DFT results

r²SCAN+U predicts that MnRhTeO6 (P-31c) (absolute temperature 600 K) (remark: metallic, and in good metals electrons carry most of the heat; the lattice part leaves out scattering by electrons, so may be too high) has a phononic part of the thermal conductivity for heat flow along the crystallographic a axis of 5.9 W m-1 K-1, a κL,b of 5.9 W m-1 K-1 and a lattice thermal conductivity κl in the c direction of 2.7 W m-1 K-1.
DFT (r2SCAN) gives lanthanum manganese cobalt carbide (LaMnCoC2) (I-4m2) a volume-specific absorption cross-section σ_abs/V of a small sphere in H₂O (400–700 nm) of 18 μm²/μm³ and a volume-specific absorption cross-section σ_abs/V of a small sphere in H₂O (700–1350 nm) of 5.7 μm²/μm³.
r²SCAN+U shifted to the HSE06 gap predicts that Cs4U3Si4O17 (Cm) has a calculated E_onset − Eg of 0.26 eV, an optical absorption edge at 10 μm⁻¹ (direct transitions only) of 5.44 eV, a coefficient of direct absorption for 589 nm light of 0.00 per μm and an ideal solar conversion efficiency of a 0.5 micron thick PV cell without phonon-assisted absorption of 9.5 %.
DFT (r2SCAN) predicts that Ir substituting for Ni at the NiSi(010)/Si(001) interface (1.69×10¹⁴ cm⁻²) (remark: an idealized interface; this method failed its lab check) has a segregation energy from bulk NiSi of -0.45 eV and a ΔΦBn (doped − undoped) of 0.05 eV.
DFT (r2SCAN) predicts that zinc indium chromium selenide (ZnInCrSe4) (Imma) has a Vzz at the Zn nucleus of 0.21 ×10²¹ V/m², a Zn quadrupolar asymmetry parameter ηQ of 0.97, an absolute value of eQV_zz/h at the zinc nucleus of 0.634 MHz, a frequency of the uppermost Zn NQR line of 0.169 MHz, a Vzz at the In nucleus of 2.79 ×10²¹ V/m² and an In quadrupolar asymmetry parameter ηQ of 0.01.
DFT (r2SCAN) predicts that rubidium lanthanum actinium selenide (Rb2LaAcSe4) (P2/m) has a r2SCAN gap without SOC of 2.72 eV.
DFT (r2SCAN) predicts that intermetallic ZrMnRh2 (Fm-3m) has a shortest Mn–Rh distance of 2.74 Å and a shortest Zr–Rh distance of 2.74 Å.
DFT (r2SCAN) gives B-Ta2O5 (C2/c) a directionally averaged high-frequency permittivity of 5.10, an average static dielectric constant of 30.4, a mean polar phonon frequency of 86 meV and a mean phonon energy of 48 meV. When Ta2O5 (phase not stated) is measured, the electronic permittivity is 4.84 (refractive index squared) and the static permittivity is 27 (293 K).
DFT (PBEsol) gives intermetallic HfMo2 (Fd-3m) an E_f of -0.16 eV per atom. Experiment gives it a formation enthalpy of -19.2 kJ/mol, or -0.06633 eV/atom (powder, high-temperature direct synthesis calorimetry).
hybrid DFT (HSE06) gives barium platinum oxide (Ba4Pt3O9) (P1) a calculated band gap Eg of 3.38 eV.
r²SCAN+rVV10 predicts that copper hafnium tantalum telluride (CuHfTaTe5) (P-1) has a ρ of 7.34 g/cm3, a formation energy ΔEcp relative to the most competing phases of 59 meV per atom, a cohesive energy of the solid of 4.48 eV per atom and an electronic density of states at the Fermi level N(EF) of 0.18 per eV per atom.
vdW-DF predicts that cesium potassium silver phosphide (Cs3KAg2P2) (Pm) has an E_f of -0.51 eV per atom.
r²SCAN+rVV10 gives GeSb6Te10 (R-3m) a per-atom electron population of the occupied Ge(4s) states of 1.9, a centroid of the occupied Ge 4s PDOS (E_VBM = 0) of -7.58 eV, a per-atom electron population of the occupied Ge(4p) states of 2.2, a per-atom electron population of the occupied Sb(5s) states of 1.9, a centroid of the occupied Sb 5s PDOS (E_VBM = 0) of -9.23 eV and a per-atom electron population of the occupied Sb(5p) states of 2.8.
r²SCAN with HSE06 band edges predicts that antimony on the tin site in SnTe3O8 (Ia-3) (growth conditions most conducive to defect formation) has a defect formation energy ΔHD,q (q = +1, EF = EV) of -2.87 eV and a defect formation energy ΔHD,q (q = -1, EF = EV) of 3.90 eV.
r²SCAN+rVV10 predicts that YAuBi2 (P4/nmm) has a modulus of rigidity of 21.9 GPa, a tensile modulus of 59.6 GPa, a Poisson's ratio of 0.36, a ρ of 11.4 g/cm3, a hydrostatic bulk modulus of 72.6 GPa and a universal elastic anisotropy (AU) of 0.22.
HSE06+SOC predicts that electrons in GaO (P41212) has a thermopower at 300 K for a doping level of 1e+18 cm⁻³ of -599 μV/K, a thermopower at 300 K for a doping level of 1e+19 cm⁻³ of -402 μV/K, a thermopower at 300 K for a doping level of 1e+20 cm⁻³ of -216 μV/K and a thermopower at 300 K for a doping level of 1e+21 cm⁻³ of -82 μV/K.
DFT (r2SCAN) predicts that Ti2MoAl (Fm-3m) has an electronic DOS at the Fermi energy of 0.74 per eV per atom.
DFT (PBEsol) gives SrZrTeO6 (P312) (P = 9 GPa) a median energy of optical excitations of 9.038 eV.
r²SCAN with HSE06 band edges gives a germanium-on-mercury antisite in Ag4HgGe2S7 (Cc) (growth conditions most conducive to defect formation) (remark: further charges may be stable) a defect formation energy ΔHD,q (q = +2, EF = EV) of -0.83 eV, a defect formation energy ΔHD,q (q = +1, EF = EV) of -0.09 eV and a defect formation energy ΔHD,q (q = 0, EF = EV) of 0.52 eV.
hybrid DFT (HSE06) gives magnesium on the scandium site in barium scandium oxide (Ba3Sc4O9) (R-3m) (on the 6c site with fractional coordinates (0, 0, 0.28)) a (+/0) thermodynamic transition level above the valence band edge of 0.49 eV, a (+/0) thermodynamic transition level below the conduction band edge of 4.46 eV, a (0/-) thermodynamic transition level above the valence band edge of 0.51 eV and a (0/-) thermodynamic transition level below the conduction band edge of 4.44 eV.
DFT (r2SCAN) gives an antimony vacancy in gallium antimonide-I (remark: v_Sb(-1) can rearrange into a lower defect; v_Sb can rearrange into a lower defect) a metastable (0/-) thermodynamic transition level above the valence band edge of 0.12 eV.
DFT (r2SCAN) predicts that lanthanum tin chloride (La5Sn3Cl) (P6_3/mcm) has a volume per atom of 31.3 A^3/atom. When it is measured, the volume is 30.57 Å³/atom (diffraction).
r²SCAN+rVV10 predicts that the (001) face of CuSiF6·4H2O (P2_1/c) (FH2-terminated, with FO beneath, from the bulk band edges) has an E_vac − E_VBM of 6.52 eV.
DFT (PBEsol) predicts that sodium bismuth sulfide (NaBiS2) (I4_1/amd) (-0.5% strain applied along the [110] axis) has an a of 5.618 Å, a lattice constant c of 11.62 Å, a ρ of 5.361 g/cm3, a mean nearest-neighbour distance of 2.800 Å, a minimum distance from S to its nearest neighbors of 2.797 Å and a d_max from S to its first coordination shell of 3.015 Å.